gallium aluminum arsenide (Ga3Al4As7) (space group R3m)
functional: DFT (PBEsol)
lowest q = 0 optical phonon frequency ν_opt (minus sign if imaginary): 35.17 1/cm

strontium silver arsenide (SrAgAs) (space group P6_3/mmc)
functional: DFT (r2SCAN)
bulk-to-shear modulus ratio: 1.58
longitudinal sound velocity: 4.12 km/s
transverse sound velocity: 2.41 km/s
Debye velocity: 2.68 km/s
T_Debye: 273 K
minimal lattice thermal conductivity (k_min): 0.58 W/m-K
experiment: Debye temperature 220 K (single crystal, calorimetric, low-temperature Cp/T fit with T^3 and T^5 terms)

LaTi3O7 (space group P21/m)
functional: r2SCAN+U and HSE06
total (electronic + ionic) dielectric constant: 36.1

ordered Hg0.5Cd0.5Se0.5S0.5 (space group R3m), H_i defect, under the most favorable growth conditions for the defect
functional: r2SCAN+rVV10 with HSE06 band edges
formation energy at the VBM for charge state +1: 0.42 eV
formation energy at the VBM for charge state 0: 1.11 eV

intermetallic ZrTi2Nb (space group Pmma)
functional: DFT (r2SCAN)
width of the hyperbolic frequency range: 0.00 eV
absorptive part ε_2 of the interband dielectric function averaged from 800 to 2500 nm: 59

intermetallic Pd9Cu2Bi (space group P4/mmm)
functional: DFT (r2SCAN)
color coordinate L*: 84
a*: 0.00
b* value: 3
C*: 3

intermetallic Ag2Zn (space group I4/mmm)
functional: DFT (r2SCAN)
4d orbital population per Ag atom (occupied states): 9.9
occupied Ag 4d band centre relative to E_F: -5.10 eV
3d orbital population per Zn atom (occupied states): 10
occupied Zn 3d band centre relative to E_F: -7.81 eV

terbium manganese oxide (TbMnO4) (space group I4_1/amd)
functional: r2SCAN+U
modulus of elasticity in shear: 51 GPa
Young modulus: 137 GPa